Crystal & Space group & Case & Theory & Remark & Result & measured \\
\hline
triclinic Li$_{8}$TaO$_{6}$ & P$\bar{1}$ & - & DFT (r2SCAN) & - & bulk modulus divided by modulus of rigidity 1.64; speed of longitudinal sound waves 6.72 km/s; shear sound velocity 3.90 km/s; mean sound velocity v$_{m}$ 4.33 km/s; characteristic Debye temperature Θ 628 K; minimum lattice contribution to the thermal conductivity 1.9 W/m·K & - \\
orthorhombic Hf$_{2}$NiN & Cmcm & - & DFT (r2SCAN) & - & unscreened intraband plasma energy 4.66 eV; smallest principal value of unscreened ħω_p 2.18 eV; lowest plasmon excitation energy 17.47 eV; Q$_{LSP}$ (−ε′/ε″) at 633 nm 0.03; solar absorptivity of the opaque material 41 %; luminous transmittance T$_{lum}$ for a 10 nm thin film 28 % & - \\
R3m BaTiO3(11-20) on I4/mmm Ba2ZrO4(001) & - & - & r²SCAN+rVV10 & - & ideal work of separation 0.629 J/m²; shortest interfacial contact distance 2.63 angstrom; interface dipole 0.967 eV & - \\
triclinic Gd$_{3}$TaO$_{7}$ & P$\bar{1}$ & - & DFT (r2SCAN) & - & atomic volume 13.8 Å^3/atom & - \\
hexagonal LaCu$_{2}$Ga$_{3}$ & P6/mmm & - & BLYP & - & E$_{f}$ -0.33 eV atom⁻¹ & - \\
rhombohedral LaScSb$_{2}$ & R$\bar{3}$m & - & r²SCAN+rVV10 & - & mean atoms-in-molecules (AIM) charge on La 1.55 e; mean atoms-in-molecules (AIM) charge on Sc 1.60 e; mean atoms-in-molecules (AIM) charge on Sb -1.57 e & - \\
Ca5ZnO6 & C2/m & holes & r²SCAN + spin-orbit coupling & - & highest power factor normalised by the relaxation time at room temperature 30 ×10¹⁰ W/(m K² s); highest power factor normalised by the relaxation time at 600 K 34 ×10¹⁰ W/(m K² s); highest power factor normalised by the relaxation time at 900 K 36 ×10¹⁰ W/(m K² s) & - \\
orthorhombic KUSe$_{3}$ & Pnma & - & hybrid DFT (HSE06) & - & calculated band gap 1.62 eV & - \\
monoclinic SnSbSeSF & C2/m & - & HSE06+D3, of the electrons alone, at long wavelengths & - & birefringence δ 0.715; refr. index 3.104 & - \\
monoclinic YCoF$_{5}$ & C2/c & T/K = 300 & r²SCAN+U & - & ω at 50% κ$_{ph}$ accumulation (100 nm grains) 75 cm^-1; ω at 90% κ$_{ph}$ accumulation (100 nm grains) 297 cm^-1 & - \\
Na3YPu2Te6 & C2/m & - & r²SCAN+rVV10 shifted to the HSE06 gap & - & RI (λ = 589 nm, ⊥ ab plane) 2.59; index of refraction for a-polarized light (589 nm) 2.92; refractive index at 589 nm for light polarized along b 3.06 & - \\
Rb2CrSe3 & Cmcm & - & r²SCAN+rVV10 & - & Cr magnetic moment 2.34 Bohr magnetons & - \\
orthorhombic V$_{2}$WCr & Immm & - & DFT (r2SCAN) & - & stiffness coefficient c$_{44}$ 106 GPa; stiffness coefficient c$_{55}$ 49.6 GPa; stiffness coefficient c$_{66}$ 26.2 GPa & - \\
orthorhombic V$_{2}$Pt & Fmmm & - & DFT (r2SCAN) & - & interband ε$_{2}$ averaged over 800–2500 nm 38 & - \\
monoclinic Rb$_{2}$HgF$_{8}$ & C2/m & - & DFT (r2SCAN) & - & convex hull distance ΔE$_{hull}$ 28 meV/atom; E$_{coh}$ 2.44 eV atom⁻¹; calculated density 4.27 g/cm^3; heat of formation with spin-orbit effects included -1.637 eV atom⁻¹ & - \\
KBa2Os3O12 & R-3m & 189Os Mössbauer spectrum & DFT (r2SCAN) & - & Os IS (vs. 189Ir source) -1.19 mm/s & - \\
rhombohedral SiAs (silicon monoarsenide) & R$\bar{3}$m & - & r²SCAN+rVV10 & - & DOS effective mass m$_{d}$* of the conduction band 1.2 m₀; effective density of states in the conduction band at room temperature 3.1e+19 cm⁻³; CB1–CB2 separation 0.15 eV; effective hole mass 0.31 m₀; valence band DOS mass 0.45 m₀; valence band effective density of states N$_{v}$ at room temperature 7.6e+18 cm⁻³ & - \\
orthorhombic Cd$_{2}$HgZnSe$_{4}$ & Amm2 & - & DFT (PBEsol) & - & B$_{0}$ 54 GPa & - \\
wurtzite aluminium nitride & - & pair made of lithium replacing aluminum and yttrium replacing aluminum & hybrid DFT (HSE06) & the host may rearrange around Li_Al–Y_Al(+2) & association energy for Fermi level at the valence band maximum (isolated defects minus complex) 0.92 eV & - \\
orthorhombic SnS (stannous sulfide) & Cmc2$_{1}$ & holes & HSE06 + spin-orbit coupling & - & highest power factor normalised by the relaxation time at room temperature 10 ×10¹⁰ W/(m K² s); highest power factor normalised by the relaxation time at 600 K 35 ×10¹⁰ W/(m K² s); highest power factor normalised by the relaxation time at 900 K 63 ×10¹⁰ W/(m K² s) & - \\
monoclinic CaV$_{2}$O$_{6}$ (calcium metavanadate) & C2/m & under uniaxial strain of -1% in the [001] direction & DFT (r2SCAN) & without LO-TO splitting & highest optical phonon frequency at Γ 1003 cm^-1 & unstrained CaV2O6 (C2/m): highest zone-centre phonon 958 cm⁻¹ (powder, Raman spectroscopy) \\
monoclinic Tl$_{3}$La$_{2}$PmS$_{6}$ & C2/m & - & r²SCAN+rVV10 shifted to the HSE06 gap & 4f levels left out & calculated excess of the optical onset over the energy gap 0.83 eV; direct optical absorption onset E$_{onset}$ at 10 μm⁻¹ 3.91 eV; direct contribution to the absorption coefficient at 589 nm 0.00 per μm; ideal solar cell efficiency η (thickness L = 0.5 μm, direct absorption) 1.8 % & - \\
rhombohedral Sr$_{7}$Ru$_{2}$O$_{12}$ & R32 & u: 7.7, double counting: following, bands: pbesol, kelvin: 600 & PBEsol+DMFT at 600 K with U = 7.7 eV & - & spectral weight on magnetic ions normalised to the total at the poorer edge of the DMFT energy gap, assigned 0 if there is no gap or a broad band sets it 47 % & - \\
Pt6ZnGa & P4/mmm & - & DFT (r2SCAN) & - & volume-normalized absorption cross section of a small nanosphere in water (400–700 nm) 11 μm²/μm³; volume-normalized absorption cross section of a small nanosphere in water (700–1350 nm) 4.8 μm²/μm³ & - \\